DFT results

Cu2PdCl4 [C2, no. 5] | HSEsol | mean atomic volume 22.6 Å3/atom
KHTeO3 [P1, no. 1] | r2SCAN+rVV10 | mean atomic volume 16.2 Å3/atom
AgSbCl6 [R-3, no. 148] | r2SCAN+rVV10 | mean atomic volume 24.8 Å3/atom
Cs2RbCoCl6 [Fm-3m], no spin | r2SCAN+rVV10 | mean atomic volume 29.5 Å3/atom
Cs2TlAsI6 [C2/m] | r2SCAN+rVV10 | mean atomic volume 44.4 Å3/atom
D022 TaAl3 | DFT (r2SCAN) | mean atomic volume 15.6 Å3/atom [measured: volume 15.75 Å³/atom (293 K, diffraction)]
VSi2O2N2 [P-3m1, no. 164] | r2SCAN+rVV10 | mean atomic volume 10.1 Å3/atom
Ca2Ag6Al11 [R-3m, no. 166] | DFT (r2SCAN) | mean atomic volume 18.1 Å3/atom
TlCdSbTe3 [Cc, no. 9] | r2SCAN+rVV10 | mean atomic volume 32.6 Å3/atom
ceria (CeO2) [Fm-3m, no. 225], (001) in-plane biaxial strain of +0.75% | SevenNet-l3i5 (machine-learned potential) | mean atomic volume 13.7 Å3/atom [measured: unstrained CeO2 (Fm-3m): volume 13.19 Å³/atom (295 K, diffraction)]
HfV2B6 [R-3m, no. 166] | PET-OMAD-S (machine-learned potential) | mean atomic volume 8.4 Å3/atom
Sc2NbVN4 [P-6m2] | r2SCAN+rVV10 | mean atomic volume 10.2 Å3/atom
cubic CdSe [F-43m, no. 216] | r2SCAN+rVV10 | mean atomic volume 28.4 Å3/atom [measured: CdSe (P63mc): volume 28.05 Å³/atom (diffraction)]
BaAs4O6Te [P6/mmm, no. 191] | r2SCAN+rVV10 | mean atomic volume 16.8 Å3/atom
LaI3 [Fm-3m, no. 225] | DFT (PBEsol) | mean atomic volume 32.6 Å3/atom
AgNbF6 [P4_2/mcm, no. 132] | DFT (r2SCAN) | mean atomic volume 14.6 Å3/atom
Li3CrH3O [Immm, no. 71] | DFT (r2SCAN) | mean atomic volume 8.0 Å3/atom
CaTiOF4 [Cc, no. 9] | DFT (r2SCAN) | mean atomic volume 14.1 Å3/atom
Pt3CuGa8 [Pm-3m, no. 221] | DFT (r2SCAN) | mean atomic volume 17.0 Å3/atom
NbGeSb [P4/nmm, no. 129] | DFT (r2SCAN) | mean atomic volume 19.1 Å3/atom
Rb2Ca2SbAs [P4mm] | r2SCAN+rVV10 | mean atomic volume 37.3 Å3/atom
C [Fd-3m, no. 227], 15 GPa | DFT (LDA) | mean atomic volume 5.4 Å3/atom [measured: C (Fd-3m) at ambient pressure: volume 5.67 Å³/atom (313 K, diffraction)]
GeOs2AsS2 [Cm, no. 8] | DFT (r2SCAN) | mean atomic volume 16.4 Å3/atom
Ba3LaSb3 [Cc, no. 9] | r2SCAN+rVV10 | mean atomic volume 38.5 Å3/atom
SrPt2Ge2 [I4/mmm, no. 139] | DFT (r2SCAN) | mean atomic volume 19.9 Å3/atom
L12 NbRh3 | DFT (PBE) | mean atomic volume 14.8 Å3/atom [measured: volume 14.34 Å³/atom (diffraction)]
wurtzite AlN [P6_3mc, no. 186], (0001) in-plane biaxial strain of -1.5% | MEAM (force field) | mean atomic volume 10.3 Å3/atom [measured: unstrained AlN (P63mc): volume 10.43 Å³/atom (diffraction)]
rhombohedral NaAsF6 | DFT (r2SCAN) | mean atomic volume 13.6 Å3/atom
Cd2HgS3 [P3m1, no. 156] | Stillinger-Weber (force field) | mean atomic volume 24.9 Å3/atom
CaPt2B2 [C2/m, no. 12] | DFT (PBEsol) | mean atomic volume 16.8 Å3/atom
Au4PO4I [C2/m] | DFT (r2SCAN) | mean atomic volume 17.1 Å3/atom
PdTeSe [P-3m1, no. 164] | r2SCAN+rVV10 | mean atomic volume 22.2 Å3/atom